crystal & space group & case & method & remark & result & experiment \\
\hline
BiCu2AlSe4 & I-42m & holes & HSE06 with spin–orbit coupling & - & Seebeck coefficient at 900 K (doping 1e+18 per cm³) 105 μV/K; Seebeck coefficient at 900 K (doping 1e+19 per cm³) 184 μV/K; Seebeck coefficient at 900 K (doping 1e+20 per cm³) 278 μV/K; Seebeck coefficient at 900 K (doping 1e+21 per cm³) 114 μV/K & - \\
calcite-type VBO$_3$ & R$\bar{3}$c & - & r²SCANh & - & net moment 0.40 μB/atom & saturation moment per atom 0.362 μB (single crystal, static magnetisation) \\
Co7 Ti6 & R$\bar{3}$m & - & DFT-PBEsol & - & theoretical band gap 0.00 eV & - \\
O1 P1 Tb1 Zn1 & R$\bar{3}$m & - & HSE06+D3 & 4f levels left out & theoretical least direct gap 2.14 eV; theoretical band gap with spin-orbit coupling 2.02 eV & - \\